compound	unit cell volume (experimental)
WS2 (molybdenite, P63/mmc, Z = 2)	104.9 Å³, or 17.49 Å³ per atom
C6H5Br (C2/c, Z = 8, 133 K, diffraction)	1050 Å³, or 10.94 Å³ per atom
K2CrF6 (cubic, Fm-3m, 36 atoms per cell)	532.2 Å³, or 14.78 Å³ per atom
BN (rhombohedral, R3m, 6 atoms per cell, hexagonal axes)	54.35 Å³, or 9.06 Å³ per atom
BaNiGe (Pnma, Z = 4, 293 K, diffraction)	300.3 Å³, or 25.03 Å³ per atom
DySb (NaCl type, Fm-3m, Z = 4)	233.1 Å³, or 29.13 Å³ per atom
NdGeBO5 (P21/c, Z = 4, diffraction)	379.3 Å³, or 11.85 Å³ per atom
C3H10O3NCl (P212121, 72 atoms per cell, 150 K, diffraction)	723 Å³, or 10.04 Å³ per atom
MgS (Fm-3m, Z = 4, 298 K, powder X-ray diffraction)	140.8 Å³, or 17.60 Å³ per atom
H2PbC2O4 (P212121, 36 atoms per cell, 297 K, diffraction)	423.9 Å³, or 11.78 Å³ per atom
Zn2P2O7 (C2/c, 44 atoms per cell, diffraction)	482.4 Å³, or 10.96 Å³ per atom
CuH2SO5 (P-1, 18 atoms per cell, 100 K, diffraction)	174.4 Å³, or 9.69 Å³ per atom
Yb3GeO (Pnma, 20 atoms per cell, diffraction)	428.9 Å³, or 21.44 Å³ per atom
K2P2H2O7 (P-1, Z = 4, diffraction)	739.8 Å³, or 14.23 Å³ per atom
USi2Rh2 (I4/mmm, Z = 2, diffraction)	160.8 Å³, or 16.08 Å³ per atom
SrCu5 (P6/mmm, 6 atoms per cell, diffraction)	97.27 Å³, or 16.21 Å³ per atom
Ag (Fm-3m, 4 atoms per cell, 298 K)	68.24 Å³, or 17.06 Å³ per atom
CsSmS2 (R-3m, hexagonal axes, Z = 3)	360.9 Å³, or 30.08 Å³ per atom
ZrCo2 (Fd-3m, 24 atoms per cell)	335.7 Å³, or 13.99 Å³ per atom
Y4PtGa12 (Im-3m, Z = 2, X-ray diffraction)	620.7 Å³, or 18.25 Å³ per atom
Ta2N3 (Pnma, Z = 4, powder X-ray diffraction)	197.8 Å³, or 9.89 Å³ per atom
C3H5O2N2Cl (P21/c, Z = 4, 198 K, diffraction)	491.6 Å³, or 9.45 Å³ per atom
C7H8ClN3O4 (Cc, Z = 4, 100 K, diffraction)	952.5 Å³, or 10.35 Å³ per atom
BaNa2 (P63/mmc, Z = 4, diffraction)	568 Å³, or 47.33 Å³ per atom
Cu2O (cuprite, Pn-3m, Z = 2)	77.75 Å³, or 12.96 Å³ per atom
ScPtAl (Pnma, 12 atoms per cell, single crystal, 295 K, single-crystal XRD)	208.1 Å³, or 17.34 Å³ per atom
Y5Si3 (P63/mcm, 16 atoms per cell)	385.4 Å³, or 24.09 Å³ per atom
Ca2NiWO6 (P21/c, Z = 2, diffraction)	230.1 Å³, or 11.50 Å³ per atom
PrCo3Ga2 (HoNi2.6Ga2.4 type, P6/mmm, 18 atoms per cell)	281.3 Å³, or 15.63 Å³ per atom
NpB2 (hexagonal, P6/mmm, 3 atoms per cell)	34.48 Å³, or 11.49 Å³ per atom
H3C2N (Cmc21, 24 atoms per cell, 206 K, diffraction)	257.7 Å³, or 10.74 Å³ per atom
ThNCl (P4/nmm, Z = 2, X-ray diffraction)	115.7 Å³, or 19.29 Å³ per atom